Calculated properties

| formula | symmetry | case | lab value | theory | result |
|---|---|---|---|---|---|
| Cs₂CeBr₆ | Fm3̄m | element: Cs | - | r2SCAN+rVV10, harmonic, at constant volume | constant-volume heat capacity at 298 K (r2SCAN, harmonic approximation) 220.5 J/(mol K) |
| AlB2-type niobium diboride (NbB2) | P6/mmm | at 4 GPa | NbB2 (P6/mmm) at ambient pressure: standard entropy = 37.7 J/(mol K) (298 K) | DFT (PBEsol) | S_298.15 38.04 J/(mol K) |
| NiCuAl₂ | R3m | - | - | DFT (PBEsol) | lowest Γ-point phonon frequency excluding acoustic modes (imaginary reported as negative) 101.2 cm-1; directionally averaged linear coefficient of thermal expansion (CTE) at room temperature 16.17 ppm/°C; mode-averaged Grüneisen parameter at room temperature 2.057; isobaric heat capacity at room temperature 94.68 J/(mol K); S_298.15 114.68 J/(mol K) |
| Ta₂FeNiH₆ | Amm2 | element: H | - | a learned potential, harmonic, on a structure that the potential relaxed and DFT didn't | MLIP ratio of the top to the bottom of the first phonon gap (1 if gapless) 1.54; zero-point energy from a machine-learned potential 135.0 meV per atom; MLIP vibrational entropy S_vib at 298 K 149 J/(mol K); average vibrational frequency of H from a machine-learning potential 1100 cm-1; single-axis rms vibrational amplitude of hydrogen at 298 K with a machine learning interatomic potential 0.142 Å |
| lithium iodide (LiI) | Fm3̄m | - | linear thermal expansion coefficient = 59 10⁻⁶/K, Grüneisen parameter = 2.19 (NaCl structure, from thermal data), heat capacity = 51 J/(mol K) (298.15 K, evaluated compilation), standard entropy = 86 J/(mol K) (298 K) | DFT (PBEsol) | directionally averaged linear coefficient of thermal expansion (CTE) at room temperature 45.83 ppm/°C; mode-averaged Grüneisen parameter at room temperature 2.025; isobaric heat capacity at room temperature 51.80 J/(mol K); S_298.15 82.98 J/(mol K) |
| rock-salt KCl | Fm-3m | - | linear thermal expansion coefficient = 38 10⁻⁶/K (from volume expansion, one third of beta), Grüneisen parameter = 1.39, heat capacity = 51.29 J/(mol K) (sylvite, 298 K), standard entropy = 82.59 J/(mol K) (sylvite, 298 K) | DFT (PBEsol) | directionally averaged linear coefficient of thermal expansion (CTE) at room temperature 36.61 ppm/°C; mode-averaged Grüneisen parameter at room temperature 1.569; isobaric heat capacity at room temperature 51.02 J/(mol K); S_298.15 82.32 J/(mol K) |
| Co2ZrSi2 | I4/mmm | at 10 GPa | - | DFT (PBEsol) | lowest Γ-point phonon frequency excluding acoustic modes (imaginary reported as negative) 192.6 cm-1; directionally averaged linear coefficient of thermal expansion (CTE) at room temperature 5.854 ppm/°C; mode-averaged Grüneisen parameter at room temperature 1.537; isobaric heat capacity at room temperature 105.85 J/(mol K); S_298.15 105.95 J/(mol K) |
| NiCoFe₂Se₈ | P2 | - | - | PBEsol+DMFT at 600 K with a fixed double counting | relative DMFT spectral weight of the magnetic ions at the poorer gap edge (taken as 0 for no gap or a gap set by a wide band) 0.0 %; electronic heat capacity coefficient by DMFT 40 mJ/(mol K²) |
| CsYZnSe₃ | Cmcm | element: Cs | - | PBEsol, harmonic | PBEsol first phonon gap edge ratio (upper/lower, 1 if gapless) 1; PBEsol zero-point energy 22.7 meV per atom; S_vib (298 K, PBEsol) 253.2 J/(mol K); mean vibration frequency ⟨ω⟩ of cesium atoms with the PBEsol functional 52 cm-1; cesium mean force constant ⟨F⟩ calculated with PBEsol 24 N/m; single-axis r.m.s. vibration amplitude of cesium at 0 K calculated with the PBEsol functional 0.0519 Å |
| wurtzite ZnS | P63mc | - | linear thermal expansion coefficient = 6.2 10⁻⁶/K (wurtzite 2H, 298 K, average coefficient); ZnS (phase not stated): Grüneisen parameter = 0.75 (high-temperature value, thermal expansion), heat capacity = 11 cal/(mol K) | PET-OMAD-S (machine-learned potential) | lowest Γ-point phonon frequency excluding acoustic modes (imaginary reported as negative) 71.17 cm-1; directionally averaged linear coefficient of thermal expansion (CTE) at room temperature 8.532 ppm/°C; in-plane (⊥ c) coefficient of linear thermal expansion at room temperature 8.806 ppm/°C; c-axis coefficient of thermal expansion (CTE) at room temperature 7.984 ppm/°C; mode-averaged Grüneisen parameter at room temperature 0.987; isobaric heat capacity at room temperature 45.34 J/(mol K) |
| L10 PdAu | P4/mmm | - | - | DFT (PBEsol) | directionally averaged linear coefficient of thermal expansion (CTE) at room temperature 11.27 ppm/°C; mode-averaged Grüneisen parameter at room temperature 2.507; isobaric heat capacity at room temperature 50.46 J/(mol K); S_298.15 79.80 J/(mol K) |
| Li3CoF5 | P21 | - | - | harmonic phonons (r2SCAN+U, with PBEsol+U's Born charges) | ratio of upper to lower edge of the lowest phonon band gap (r2SCAN+U, 1 if no gap) 1; r2SCAN+U ZPE 55.9 meV per atom; lattice vibrational entropy at 298 K from r²SCAN+U harmonic phonons 184.5 J/(mol K); harmonic isochoric heat capacity at 298 K from r2SCAN with a Hubbard U correction 186.3 J/(mol K) |